First-principles data

Ru₅Ti₂W (space group Fmm2) | DFT-r2SCAN | average volume per atom: 14.4 Å³ per atom
diaspore-type gallium oxyhydroxide, nonmagnetic calculation | r2SCAN+U | average volume per atom: 8.2 Å³ per atom; vs experiment: GaO(OH) (Pnma): volume 8.19 Å³/atom (diffraction)
Cd4SSe2Te (space group R3m), -2% biaxial strain in the (10-10) plane | MACE-MPA-0 (machine-learned potential) | average volume per atom: 30.2 Å³ per atom
C6H6BBrO2 (space group P-1) | r2SCAN+rVV10 | average volume per atom: 10.9 Å³ per atom; vs experiment: volume 11.61 Å³/atom (108 K, diffraction)
SOCl₂ (thionyl chloride) (space group P2₁/m) | r2SCAN+D3(BJ)-ATM | average volume per atom: 24.5 Å³ per atom
AgPt₄Ca₂Ge₃ (space group P-4m2) | DFT-r2SCAN | average volume per atom: 19.0 Å³ per atom
Bi₂FeCe₄ (space group I4/mmm) | r2SCAN+rVV10 | average volume per atom: 29.1 Å³ per atom
Sr5InAl5 (space group P-6m2) | DFT-r2SCAN | average volume per atom: 29.3 Å³ per atom
GaV₃Nb₂ (space group P6₃/mmc) | DFT-r2SCAN | average volume per atom: 15.0 Å³ per atom
NbHf₃N₄ (space group R-3m) | DFT-PBEsol | average volume per atom: 11.2 Å³ per atom
ThSrCl₆ (space group R-3) | DFT-r2SCAN | average volume per atom: 32.8 Å³ per atom
NiMnCo₂Fe₆ (space group P4mm), ordering with P4mm symmetry, 14% of pairs unlike | DFT-r2SCAN | average volume per atom: 11.8 Å³ per atom
TiMn₂CoO₆ (space group R3) | r2SCAN+U | average volume per atom: 10.3 Å³ per atom
Ni₂La₂O₅ (space group C2/c) | r2SCAN+U | average volume per atom: 12.7 Å³ per atom
Ti2Cu7 (space group Fmmm) | PET-OMat-S (machine-learned potential) | average volume per atom: 13.0 Å³ per atom
Rb₂O₂F₂ (space group P2₁/c) | DFT-r2SCAN | average volume per atom: 22.2 Å³ per atom
BaPt2P (space group Fddd) | DFT-r2SCAN | average volume per atom: 26.2 Å³ per atom
Cs₆SI₂Br₂ (space group C2/m) | r2SCAN+rVV10 | average volume per atom: 55.3 Å³ per atom
BeHg₄S₄Se (space group R3m) | mBEEF | average volume per atom: 24.3 Å³ per atom
Ru2SiP (space group P4/mmm) | DFT-PBEsol | average volume per atom: 12.4 Å³ per atom
PbPtMgLi (space group F-43m) | MACE-MPA-0 (machine-learned potential) | average volume per atom: 18.1 Å³ per atom
BaPbIn2N2 (space group Imma) | SCAN+rVV10 | average volume per atom: 21.8 Å³ per atom
CsTlWS4 (space group P21/m) | r2SCAN+rVV10 | average volume per atom: 30.2 Å³ per atom
Zn₂HgCdMg₂Te₆ (space group P2) | DFT-r2SCAN | average volume per atom: 29.1 Å³ per atom
pyrochlore Ta₂Sn₂O₇ | PBE0 | average volume per atom: 13.6 Å³ per atom; vs experiment: volume 13.04 Å³/atom (diffraction)
InGaTe2 (space group R-3m) | DFT-r2SCAN | average volume per atom: 27.8 Å³ per atom
GaMoSb (space group I4mm) | SG4 | average volume per atom: 16.9 Å³ per atom
Ti₂FeMnO₆ (space group P1) | r2SCAN+U | average volume per atom: 10.8 Å³ per atom
Au₂Rh₃IrLa₄ (space group Cm) | DFT-r2SCAN | average volume per atom: 23.2 Å³ per atom
WLaO₄ (space group Cmmm) | DFT-HSE06 | average volume per atom: 14.3 Å³ per atom
SnAg₈Se₆ (space group Pmn2₁) | r2SCANh (remark: it relaxed far from the starting structure) | average volume per atom: 23.2 Å³ per atom; vs experiment: volume 22.80 Å³/atom (diffraction)
ZrW₃S₆Te₂ (space group Imm2), uniaxially strained by +1% along [001] | HSE06+D3(BJ) | average volume per atom: 19.5 Å³ per atom